Y2Ti2Fe15 intermetallic (R-3m) by r2SCAN => site-resolved magnetic moment (Y) -0.40 μB, site-resolved magnetic moment (Ti) -1.19 μB
actinium aluminum neptunium oxide AcAlNpO6 (P312) by r2SCAN => site-resolved magnetic moment (Np) 1.02 μB, site-resolved magnetic moment (O) -0.04 μB
MnP3O9 (Cc) by r2SCAN+U => site-resolved magnetic moment (Mn) 3.36 μB
uranium cobalt germanide UCo6Ge6 (P6/mmm) by r2SCAN => site-resolved magnetic moment (U) 1.86 μB, site-resolved magnetic moment (Co) 0.09 μB
yttrium scandium zinc carbide YSc2ZnC (P4/mmm) by r2SCAN => site-resolved magnetic moment (Y) 0.06 μB, site-resolved magnetic moment (Sc) 0.04 μB, site-resolved magnetic moment (Zn) 0.11 μB
Ni5Pt2 intermetallic (C2/m) by r2SCAN => site-resolved magnetic moment (Pt) 0.36 μB
iron protactinium titanium oxide Fe2PaTiO6 (P1) by r2SCAN+U => site-resolved magnetic moment (Pa) 0.05 μB, site-resolved magnetic moment (Ti) 0.66 μB
manganese iron silicide Mn3Fe2Si3 (P63/mcm) by r2SCAN => site-resolved magnetic moment (Mn) 3.20 μB, site-resolved magnetic moment (Fe) 1.89 μB, site-resolved magnetic moment (Si) -0.15 μB; vs experiment: ordered moment = 1 μB (for Mn, 20 K, neutron powder diffraction); Mn3Fe2Si3 (alloy, P63/mcm): ordered moment = 0.89 μB (for Fe, 20 K, neutron powder diffraction)
Sr12MgAg6 intermetallic (Im-3) by r2SCAN => site-resolved magnetic moment (Mg) -0.14 μB
Ti6InBi intermetallic (Pm-3) by r2SCAN => site-resolved magnetic moment (Ti) 0.81 μB, site-resolved magnetic moment (In) -0.03 μB, site-resolved magnetic moment (Bi) -0.04 μB
Ce2AgBr8 (C2/m) by r2SCAN+rVV10 => site-resolved magnetic moment (Ag) -0.18 μB, site-resolved magnetic moment (Ce) 0.81 μB
Eu2MgB2O6 (C2/m) by r2SCAN => site-resolved magnetic moment (Eu) 6.78 μB
Ag2PbAlF8 (P-1) by r2SCAN => site-resolved magnetic moment (Ag) 0.32 μB
VNi3Rh (Cm) by r2SCAN => site-resolved magnetic moment (V) -0.07 μB, site-resolved magnetic moment (Rh) 0.26 μB
lithium mercury cadmium fluoride LiHg2CdF8 (P-1) by r2SCAN => site-resolved magnetic moment (Hg) 0.16 μB
K2NaCrF6 (Fm-3m) by r2SCAN+U => site-resolved magnetic moment (Cr) 2.40 μB
V4Cr3Pt intermetallic (P4/mmm) by r2SCAN => site-resolved magnetic moment (V) 1.26 μB
YbCdP2O7 (P-1) by r2SCAN => site-resolved magnetic moment (Yb) 0.13 μB
CrRuIr2 (P4/mmm) by r2SCAN => site-resolved magnetic moment (Cr) 2.36 μB, site-resolved magnetic moment (Ru) -0.83 μB, site-resolved magnetic moment (Ir) -0.34 μB
CoNi (Pmma) by r2SCAN => site-resolved magnetic moment (Co) 2.04 μB, site-resolved magnetic moment (Ni) 0.80 μB; vs experiment: CoNi (alloy, Fm-3m): ordered moment = 0.65 μB (for Ni, neutron diffuse scattering); CoNi (Fm-3m): ordered moment = 1.8 μB (for Co, neutron diffraction)
KSrPuBr6 (P-31c) by r2SCAN+U => site-resolved magnetic moment (Pu) 4.81 μB
Fe2Ni3Rh4 (C2/m) by r2SCAN => site-resolved magnetic moment (Fe) 3.23 μB
Pd3PtCu intermetallic (P21/m) by r2SCAN => site-resolved magnetic moment (Pt) 0.41 μB, site-resolved magnetic moment (Cu) 0.05 μB
cesium yttrium chromium chloride CsYCrCl6 (C2) by r2SCAN+U+rVV10 => site-resolved magnetic moment (Cr) 3.45 μB
cobalt arsenide CoAs (Pnma) by r2SCAN => site-resolved magnetic moment (Co) 0.38 μB
cesium ytterbium gallium telluride CsYbGaTe3 (Cmcm) by r2SCAN+rVV10 => site-resolved magnetic moment (Yb) 0.21 μB
Zr2Co3Zn intermetallic (R-3m) by r2SCAN => site-resolved magnetic moment (Zr) -0.27 μB, site-resolved magnetic moment (Co) 1.66 μB
Ge2VO6 (P21/c) by r2SCAN+U => site-resolved magnetic moment (V) 0.77 μB
CoIrGaAl (P4mm) by r2SCAN => site-resolved magnetic moment (Co) 0.71 μB, site-resolved magnetic moment (Ir) -0.09 μB
sodium neptunium vanadium nitride Na3Np2VN6 (C2/m) by r2SCAN => site-resolved magnetic moment (Np) 1.46 μB, site-resolved magnetic moment (V) 1.18 μB
NaUSn2S6 (R3) by r2SCAN+rVV10 => site-resolved magnetic moment (U) 1.24 μB
cerium protactinium plutonium phosphide CePa2Pu3P6 (C2/m) by r2SCAN => site-resolved magnetic moment (Ce) -0.80 μB, site-resolved magnetic moment (Pa) 0.21 μB